Calculated properties

[HSE] MgScAlO4 [Imma]: computed energy band gap = 5.58 eV
[GGA-PBEsol] delafossite AgAlO2 [R-3m], at 3 GPa: computed energy band gap = 1.57 eV; vs expt.: AgAlO2 (R-3m) at ambient pressure: optical gap 3.6 eV (powder, diffuse reflectance)